Simulation summary

r2SCAN+D3 predicts that hexagonal Sc3In (space group P63/mmc, no. 194) has a lattice constant a of 6.358 Å and a c-axis lattice parameter of 5.180 Å. Measurements on it find a = 6.421, c = 5.183 Å (diffraction).